Calculated properties

hcp Lu / r2SCAN+rVV10 / volume 28.7 Å³/atom [observed: volume 29.69 Å³/atom (diffraction)]
NaSb3F10 [#8] / HSE06 / calculated least direct gap 5.88 eV [observed: NaSb3F10 (P63): band gap 5.0 eV]
ordered Hf0.5Ti1.5AlC [#156] / r2SCAN / bulk modulus 144 GPa
Si2O3(OH)2·2H2O [#33] / r2SCAN+rVV10 / density 1.65 g/cm³ / energy above competing phases 29 meV/atom / cohesive energy 4.74 eV/atom
KLaCd2O4 (potassium lanthanum cadmium oxide) [#164] / r2SCAN, averaged at 300 K / mean hole mass 1.87 mₑ
Al3PN2 [#119] / PET-OMat-S (machine-learned potential) / volume 13.4 Å³/atom
LuB2C2 [#127] / r2SCAN+rVV10 / share of sunlight that a flat surface absorbs 46 % / plasmonic quality −ε1/ε2 at 633 nm 0.00 / reflectance at 633 nm 45 %
KSr3H3I4 [#25] / r2SCAN+rVV10 / magnetic moment 0.00 μB/atom
HfSnTiN3 (hafnium tin titanium nitride) [#107] / PBEsol / resistivity times mean free path, ρλ (along c) 68.53 10⁻¹⁶ Ω m²
MgAl2O4 spinel / PBEsol / hole mass (harmonic mean over directions) 2.663 m_e
ordered Ta0.5Nb0.5C [#123] / PET-MAD-S 1.6 (machine-learned potential) / lowest optical phonon at the zone centre (negative if imaginary) 28.78 cm⁻¹
tetradymite (Bi2Te2S) / r2SCAN+rVV10 / density 7.33 g/cm³ / energy above competing phases -11 meV/atom / cohesive energy 2.98 eV/atom [observed: density 7.5 g/cm³ (tetradymite, natural mineral)]